DFT results

Q: What does r2SCAN+U+rVV10 shifted to the HSE06 gap give for KFe2I8 (C2/m)?
A: The computed absorption threshold measured from the band-gap energy is 0.04 eV, the lowest photon energy with direct absorption coefficient α<sub>dir</sub> ≥ 10 μm⁻¹ is 1.63 eV and the limiting efficiency of a 0.5-micrometre-thick solar cell based on the direct absorption spectrum is 31.1 %.

Q: What does r2SCAN give for tetragonal Cu<sub>2</sub>Pt<sub>2</sub>Y (I4/mmm)?
A: The 4d orbital population per Y atom (occupied states) is 1.9, the normalized first moment of the occupied Y 4d projected density of states about E<sub>F</sub> is -3.17 eV, the 5d orbital population per Pt atom (occupied states) is 9.1, the normalized first moment of the occupied Pt 5d projected density of states about E<sub>F</sub> is -3.36 eV, the 3d orbital population per Cu atom (occupied states) is 9.8 and the normalized first moment of the occupied Cu 3d projected density of states about E<sub>F</sub> is -2.65 eV.

Task: estimate the r2SCAN+rVV10 result for triclinic OsHCl<sub>6</sub> (P-1).
Answer: largest sphere-integrated spin magnetisation 1.48 Bohr magnetons

Q: What does r2SCAN+rVV10 shifted to the HSE06 gap give for monoclinic Pu<sub>2</sub>TlNaCl<sub>8</sub> (P2/m)?
A: The static index of refraction (electronic only) is 1.73, the high-frequency relative permittivity is 3.00, the n(589 nm) is 1.76, the zero-frequency electronic birefringence Δn(0) is 0.072, the Δn(589 nm) is 0.078 and the Abbe number (ν<sub>d</sub>) is 41.

Task: estimate the HSE06 with spin–orbit coupling result for free holes in 2H-MoSeS.
Answer: thermoelectric power (TEP) at 600 K with doping of 1e+18 per cubic centimetre 550 μV K⁻¹, thermoelectric power (TEP) at 600 K with doping of 1e+19 per cubic centimetre 354 μV K⁻¹, thermoelectric power (TEP) at 600 K with doping of 1e+20 per cubic centimetre 170 μV K⁻¹ and thermoelectric power (TEP) at 600 K with doping of 1e+21 per cubic centimetre 61 μV K⁻¹

Task: estimate the HSE06 with spin-orbit coupling result for monoclinic Cu<sub>2</sub>PbO<sub>2</sub> (C2/c) (based on the r2SCAN crystal structure).
Answer: computed minimum direct band gap 1.62 eV
As measured, it has a band gap of 1.7 eV (powder, optical measurement).

Task: estimate the LDA result for orthorhombic SiC (Cmmm).
Answer: min. optical phonon freq. at Γ (imag. as negative) 237.4 cm-1

Task: estimate the r2SCAN+rVV10 result for monoclinic Zn<sub>2</sub>Cu<sub>18</sub>O<sub>15</sub> (C2).
Answer: atomic volume 11.8 Å3/atom

Task: estimate the HSE06 result for trigonal Ga<sub>4</sub>ZnON<sub>4</sub> (P3m1).
Answer: minimum vertical separation between the two lowest conduction bands near the CBM (HSE06, up to 5 eV) 0.70 eV

Q: What does PBEsol with spin–orbit coupling give for tetragonal PtPdBaSb<sub>2</sub> (I4/mmm)?
A: The Δ<sub>SC</sub> is 0.099 meV, the London magnetic penetration depth is 78 nm, the coherence length in the superconducting state is 670 nm, the electronic heat capacity coefficient renormalised by electron-phonon coupling is 6.9 mJ/(K² mol of formula units), the total DOS at the Fermi level (both spins) is 0.39 per eV per atom and the plasma energy ħω_p is 3.1 eV.

Task: estimate the r2SCAN result for tetragonal ordered Zr<sub>0.5</sub>Ti<sub>2.5</sub>Zn<sub>2</sub> (P4/mmm).
Answer: elastic tensor component C<sub>11</sub> 165 GPa, elastic tensor component C<sub>12</sub> 86.7 GPa, elastic tensor component C<sub>13</sub> 105 GPa, elastic tensor component C<sub>33</sub> 146 GPa, elastic tensor component C<sub>44</sub> 102 GPa and elastic tensor component C<sub>66</sub> 82.7 GPa

Task: estimate the r2SCAN+rVV10 with HSE06 band edges result for tetragonal GeO<sub>2</sub>(100) on top of NbO<sub>2</sub>(100).
Answer: band offset VBM(film) − VBM(substrate) -2.87 eV and band offset CBM(film) − CBM(substrate) -0.64 eV

Q: What does r2SCAN+rVV10 with HSE06 band edges give for the Pt(100)/NaBr(100) interface (remark: this method failed a lab check: a barrier's change between two metals on one substrate)?
A: The Schottky barrier to the conduction band is 2.14 eV and the Schottky barrier to the valence band is 3.19 eV.

Q: What does BLYP give for tetragonal ordered Mg<sub>0.5</sub>Hg<sub>0.5</sub>Te (P-4m2) (-1% (001) biaxial strain)?
A: The strain energy E<sub>s</sub> is 0.964 meV/atom and the average in-plane stress (tensile positive) is -0.406 GPa.

Q: What does r2SCAN with spin–orbit coupling give for Hf2ZrFe3 (P4/mmm)?
A: The orbital moment of Hf for a-axis magnetisation is -0.002 Bohr magnetons.

Q: What does r2SCAN give for triclinic VKOBr<sub>3</sub>Cl (P1) (+1.5% (001) biaxial strain)?
A: The min. optical phonon freq. at Γ (imag. as negative) is 49.25 cm-1.